1. CdReO4Cl (No. 12): DFT-r2SCAN mean atomic volume 20.6 Å³/atom
2. Ti2GaC (R3m), +1% uniaxial strain along [1-100]: SevenNet-0 (machine-learned potential) mean atomic volume 13.9 Å³/atom
3. CuO (No. 64), Cmca starting structure: r2SCAN+rVV10 mean atomic volume 10.0 Å³/atom [experiment: CuO (C2/c): volume 10.13 Å³/atom (diffraction)]
4. Mg2CdHgTe4 (No. 82): WC mean atomic volume 34.2 Å³/atom
5. CsAm2Cl8 (No. 12): r2SCAN+rVV10 mean atomic volume 26.5 Å³/atom
6. Cs4La3SmSe8 (No. 166): r2SCAN+rVV10 mean atomic volume 35.1 Å³/atom
7. RuCo8 (No. 139): DFT-HSE06 (remark: doubtful: the cell isn't fully relaxed) mean atomic volume 12.2 Å³/atom
8. Ni3B2 (P4/mbm), at 6 GPa: DFT-r2SCAN mean atomic volume 8.1 Å³/atom